DFT results

| compound | symmetry | case | functional | remark | result | experimental value |
|---|---|---|---|---|---|---|
| hafnium tungsten nitride HfWN2 | P-6m2, No. 187 | - | optB86b-vdW | - | DOS near E_F (about ±0.2 eV) 0.173 states/eV per atom; average Fermi velocity 2.742 10⁵ m/s; Drude plasma energy ħω_p averaged over directions 1.862 eV; in-plane Drude plasma frequency 2.202 eV; ω_p ∥ c 0.841 eV; ⟨ρλ⟩ (orientational average) 43.50 10⁻¹⁶ Ω m² | - |
| Si2CGe | Cm, No. 8 | (001) biaxial strain, ε = -1.5% | GFN1-xTB (tight binding) | - | DOS near E_F (about ±0.2 eV) 0.334 states/eV per atom; strain energy E_s 2.762 meV per atom; mean in-plane normal stress in the tension-positive convention -1.740 GPa | - |
| NiSi | Pmmn | (010) surface, 6.5 Å film | vdW-DF2 | - | DOS near E_F (about ±0.2 eV) 0.379 states/eV per atom | - |
| Ru-Fe-Sn compound Ru2FeSn | Fm-3m, No. 225 | - | PBEsol | - | DOS near E_F (about ±0.2 eV) 0.609 states/eV per atom; average Fermi velocity 3.565 10⁵ m/s; DOS spin polarization near E_F 53.17 %; maximum local spin moment 3.069 μ_B | ordered moment 3.16 μB (for Fe, 15 K, neutron powder diffraction) |
| ω-Ti | - | - | LDA | doubtful: the average over energy may be far from the value at the Fermi level itself, and can even change the other way | DOS near E_F (about ±0.2 eV) 0.974 states/eV per atom | - |
| zirconium silicide Zr3Si | Pm-3m, No. 221 | - | revPBE | - | DOS near E_F (about ±0.2 eV) 1.016 states/eV per atom; average Fermi velocity 3.393 10⁵ m/s | - |
| cobalt hafnium silicide Co2HfSi2 | I4/mmm, No. 139 | - | PBEsol | - | DOS near E_F (about ±0.2 eV) 0.512 states/eV per atom; Voigt–Reuss–Hill shear modulus 114.5 GPa; Hill Young's modulus E_H 290.1 GPa; second-order elastic constant C11 327.4 GPa; second-order elastic constant C12 141.5 GPa; second-order elastic constant C13 142.4 GPa | - |
| lithium silver tantalum telluride LiAgTa2Te6 | C2/m, No. 12 | - | PBE | doubtful | DOS near E_F (about ±0.2 eV) 0.150 states/eV per atom | - |
| AlB2-type TaB2 | P6/mmm, No. 191 | - | PBE | - | DOS near E_F (about ±0.2 eV) 0.354 states/eV per atom; average Fermi velocity 8.467 10⁵ m/s | - |
| Pt-Li compound Pt7Li | Fm-3m, No. 225 | - | PBEsol | - | DOS near E_F (about ±0.2 eV) 1.061 states/eV per atom | - |
| Ca-La-Cd compound CaLaCd2 | Fm-3m, No. 225 | - | PBEsol | - | DOS near E_F (about ±0.2 eV) 0.705 states/eV per atom; average Fermi velocity 4.603 10⁵ m/s | - |
| alpha-Sn | - | under biaxial strain of +1.6% in the (110) plane, other dimensions fixed | PBEsol | - | DOS near E_F (about ±0.2 eV) 0.087 states/eV per atom; strain energy E_s 4.643 meV per atom; mean in-plane normal stress in the tension-positive convention 1.447 GPa | - |
| W-V compound WV2 | Fd-3m, No. 227 | - | r2SCAN | - | DOS near E_F (about ±0.2 eV) 0.501 states/eV per atom; Voigt–Reuss–Hill shear modulus 99.86 GPa; Hill Young's modulus E_H 264.2 GPa; second-order elastic constant C11 390.1 GPa; second-order elastic constant C12 177.7 GPa; second-order elastic constant C44 95.83 GPa | - |
| Ti2RhCu | P4mm | - | r2SCAN | doubtful: the average over energy may be far from the value at the Fermi level itself, and can even change the other way | DOS near E_F (about ±0.2 eV) 0.755 states/eV per atom | - |
| β-tin Ge | I41/amd | - | GFN1-xTB (tight binding) | - | DOS near E_F (about ±0.2 eV) 0.402 states/eV per atom; average Fermi velocity 12.62 10⁵ m/s; energy with respect to the hexagonal diamond structure 450.6 meV per atom | - |
| D022 TiAl3 | I4/mmm, No. 139 | - | LDA | - | DOS near E_F (about ±0.2 eV) 0.425 states/eV per atom; average Fermi velocity 4.638 10⁵ m/s | - |
| silver subfluoride (Ag2F) | P-3m1 | -1% uniaxial strain along [1-100] | PBEsol | - | DOS near E_F (about ±0.2 eV) 0.122 states/eV per atom; Drude plasma energy ħω_p averaged over directions 4.717 eV; ⟨ρλ⟩ (orientational average) 22.67 10⁻¹⁶ Ω m²; strain energy E_s 0.337 meV per atom; uniaxial stress (tension positive) -0.724 GPa | - |
| PdTe2 | P-3m1 | - | PBE | - | DOS near E_F (about ±0.2 eV) 0.492 states/eV per atom; average Fermi velocity 6.321 10⁵ m/s | - |
| Mo | Im-3m | at 7.5 GPa | PBE | - | DOS near E_F (about ±0.2 eV) 0.625 states/eV per atom; average Fermi velocity 7.947 10⁵ m/s; Voigt–Reuss–Hill shear modulus 127.2 GPa; Hill Young's modulus E_H 333.2 GPa; second-order elastic constant C11 504.1 GPa; second-order elastic constant C12 186.4 GPa | Mo (Im-3m) at ambient pressure: C11 460 GPa (single crystal, 293 K, ultrasonic), C12 176 GPa (single crystal, 293 K, ultrasonic); Mo (bcc, Im-3m) at ambient pressure: shear modulus 122 GPa, Young's modulus 317 GPa (293 K) |
| MgCu2-type SrAl2 | Fd-3m, No. 227 | - | PBE | - | DOS near E_F (about ±0.2 eV) 0.492 states/eV per atom | - |
| W-Mo compound WMo2 | I4/mmm, No. 139 | same cell size and shape as TiMo2 | r2SCAN | - | DOS near E_F (about ±0.2 eV) 0.521 states/eV per atom; average Fermi velocity 7.482 10⁵ m/s; Drude plasma energy ħω_p averaged over directions 7.925 eV; in-plane Drude plasma frequency 7.944 eV; ω_p ∥ c 7.887 eV; ⟨ρλ⟩ (orientational average) 7.155 10⁻¹⁶ Ω m² | - |
| tantalum hafnium carbide Ta3HfC4 | Pm-3m, No. 221 | same cell size and shape as Ta3TiC4 | PBEsol | doubtful | DOS near E_F (about ±0.2 eV) 0.267 states/eV per atom | - |
| TaNbC2 | R-3m | - | LDA | - | DOS near E_F (about ±0.2 eV) 0.332 states/eV per atom; average Fermi velocity 7.737 10⁵ m/s | - |
| rock-salt TaC | - | under an applied pressure of 2 GPa | PBEsol | - | DOS near E_F (about ±0.2 eV) 0.305 states/eV per atom; average Fermi velocity 9.878 10⁵ m/s; Voigt–Reuss–Hill shear modulus 232.1 GPa; Hill Young's modulus E_H 572.0 GPa; second-order elastic constant C11 793.3 GPa; second-order elastic constant C12 136.9 GPa | TaC (B1, Fm-3m) at ambient pressure: shear modulus 220 GPa (300 K), C11 595 GPa (single crystal, ultrasonics), C12 150 GPa (single crystal, neutron data); TaC (Fm-3m) at ambient pressure: Young's modulus 550 GPa |